Simulation summary

Within r2SCAN shifted to the HSE06 gap, GeO₂ (Fddd) is found to have a long-wavelength refractive index of 1.57, an electronic contribution to the dielectric constant of 2.47, a RI at 589 nm of 1.59, a Δn(λ → ∞) of 0.017, a birefringence Δn at 589 nm of 0.017 and an Abbe's number of 51. Measurements on GeO2 (P42/mnm) find an electronic permittivity of 4.4 (along c). Measurements on GeO2 (amorphous) find a refractive index of 1.608 (at 589 nm, 293 K). Measurements on GeO2 (hexagonal, P3121) find a size of the birefringence of 0.04. Y₂SiO₄(CO₃) (P1̄) was studied in r2SCAN shifted to the HSE06 gap, where its long-wavelength refractive index equals 1.77, its electronic contribution to the dielectric constant equals 3.14, its RI at 589 nm equals 1.79, its Δn(λ → ∞) equals 0.082, its birefringence Δn at 589 nm equals 0.086 and its Abbe's number equals 63. As measured, it has a refractive index of 1.824 (iimoriite, at 589 nm, triclinic mineral).